{"formula": "CaC2-type yttrium dicarbide", "case": "-3% uniaxial strain along [001]", "xc": "PET-OMat-S (machine-learned potential)", "lowest optical phonon frequency at Γ (imaginary shown as negative) [1/cm]": 307.0}
{"formula": "AlIrAgCu", "sg": "P3m1", "xc": "PET-MAD-S 1.6 (machine-learned potential)", "lowest optical phonon frequency at Γ (imaginary shown as negative) [1/cm]": 62.00}
{"formula": "HfSnSe4", "sg": "I-4", "xc": "PET-OMAD-S (machine-learned potential)", "lowest optical phonon frequency at Γ (imaginary shown as negative) [1/cm]": 45.63}
{"formula": "WVN2", "sg": "P-6m2", "xc": "PBEsol", "lowest optical phonon frequency at Γ (imaginary shown as negative) [1/cm]": 212.7, "ab-plane electron-phonon resistivity at 300 K [μΩ-cm]": 14.37, "c-axis electron-phonon resistivity at 300 K [μΩ-cm]": 10.98, "λep": 0.403, "electronic MFP λe (T = 300 K) [nm]": 6.882}
{"formula": "InAl2P2As", "sg": "I-4m2", "case": "-3% biaxial strain in the (001) plane", "xc": "PBEsol", "lowest optical phonon frequency at Γ (imaginary shown as negative) [1/cm]": 74.41, "average lattice thermal conductivity at 300 K [W m⁻¹ K⁻¹]": 23.94, "basal-plane (⊥ c) lattice thermal conductivity at T = 300 K [W m⁻¹ K⁻¹]": 27.27, "direction-averaged lattice contribution to the thermal conductivity at 300 K with every element isotopically pure [W m⁻¹ K⁻¹]": 23.99}
{"formula": "TiRhNiAl", "sg": "P4mm", "xc": "PBEsol", "lowest optical phonon frequency at Γ (imaginary shown as negative) [1/cm]": 127.1}
{"formula": "Mo3Ag", "sg": "P2/m", "xc": "EAM (force field)", "lowest optical phonon frequency at Γ (imaginary shown as negative) [1/cm]": 117.3}
{"formula": "CdI2-type hafnium(IV) sulfide", "case": "-1% uniaxial strain along [1-100]", "xc": "PBE+D3(BJ)", "lowest optical phonon frequency at Γ (imaginary shown as negative) [1/cm]": 152.1, "ε∞ (isotropic average)": 9.170, "directionally averaged long-wavelength refractive index": 3.028, "experiment": "unstrained HfS2 (P-3m1): electronic permittivity = 6.2 (in the basal plane), refractive index = 2.49"}
{"formula": "WC-type niobium(III) nitride", "xc": "PBE", "lowest optical phonon frequency at Γ (imaginary shown as negative) [1/cm]": 502.3}
{"formula": "TiWMoNi", "sg": "F-43m", "xc": "r²SCAN", "lowest optical phonon frequency at Γ (imaginary shown as negative) [1/cm]": 146.0, "λep": 0.899, "electronic MFP λe (T = 300 K) [nm]": 1.550}
{"formula": "B2AlPSb2", "sg": "I-4m2", "xc": "PBEsol", "lowest optical phonon frequency at Γ (imaginary shown as negative) [1/cm]": 38.09}
{"formula": "LaLiSi", "sg": "P63/mmc", "xc": "PET-OMAD-S (machine-learned potential)", "lowest optical phonon frequency at Γ (imaginary shown as negative) [1/cm]": -109.9}
{"formula": "ZnSiN2 (zinc silicon nitride)", "sg": "R3m", "xc": "PET-OMAD-S (machine-learned potential)", "lowest optical phonon frequency at Γ (imaginary shown as negative) [1/cm]": 179.2}
{"formula": "YAuO2", "sg": "P63/mmc", "xc": "PBEsol", "lowest optical phonon frequency at Γ (imaginary shown as negative) [1/cm]": 27.35}
{"formula": "Ru2RhPt", "sg": "I4/mmm", "xc": "SevenNet-l3i5 (machine-learned potential)", "lowest optical phonon frequency at Γ (imaginary shown as negative) [1/cm]": 103.7}
{"formula": "hcp yttrium", "xc": "PBEsol", "lowest optical phonon frequency at Γ (imaginary shown as negative) [1/cm]": 87.91, "c-axis electron-phonon resistivity at 300 K [μΩ-cm]": 31.52, "λep": 0.659, "electronic MFP λe (T = 300 K) [nm]": 2.229, "experiment": "resistivity = 35.5 μΩ cm (along c, 295 K, handbook value), electron–phonon coupling constant = 0.3 (α)"}
{"formula": "TaTiMo2", "sg": "P2/m", "xc": "MACE-MPA-0 (machine-learned potential)", "lowest optical phonon frequency at Γ (imaginary shown as negative) [1/cm]": 133.5}
{"formula": "Au2BiSn", "sg": "P-6m2", "xc": "MACE-MPA-0 (machine-learned potential)", "lowest optical phonon frequency at Γ (imaginary shown as negative) [1/cm]": 50.12}
{"formula": "PbMg4S5", "sg": "I4/mmm", "xc": "PET-MAD-S 1.6 (machine-learned potential)", "lowest optical phonon frequency at Γ (imaginary shown as negative) [1/cm]": 57.53}
{"formula": "ZrTiN2", "sg": "P-6m2", "xc": "PBEsol", "lowest optical phonon frequency at Γ (imaginary shown as negative) [1/cm]": 217.7, "ab-plane electron-phonon resistivity at 300 K [μΩ-cm]": 23.73, "c-axis electron-phonon resistivity at 300 K [μΩ-cm]": 9.443, "λep": 0.313, "electronic MFP λe (T = 300 K) [nm]": 9.929}
{"formula": "InGaP2", "sg": "P4/mmm", "xc": "PBEsol", "lowest optical phonon frequency at Γ (imaginary shown as negative) [1/cm]": 44.62}
{"formula": "TaS2 (tantalum disulphide)", "case": "sheet, +1.5% biaxial strain in its plane", "xc": "PET-MAD-S 1.6 (machine-learned potential)", "lowest optical phonon frequency at Γ (imaginary shown as negative) [1/cm]": 212.2}
{"formula": "L11 PtCu", "case": "+1% biaxial strain in the (0001) plane", "xc": "MEAM (force field)", "lowest optical phonon frequency at Γ (imaginary shown as negative) [1/cm]": 101.3}
{"formula": "TaScS2", "sg": "P-6m2", "xc": "PET-OMat-S (machine-learned potential)", "lowest optical phonon frequency at Γ (imaginary shown as negative) [1/cm]": -58.23}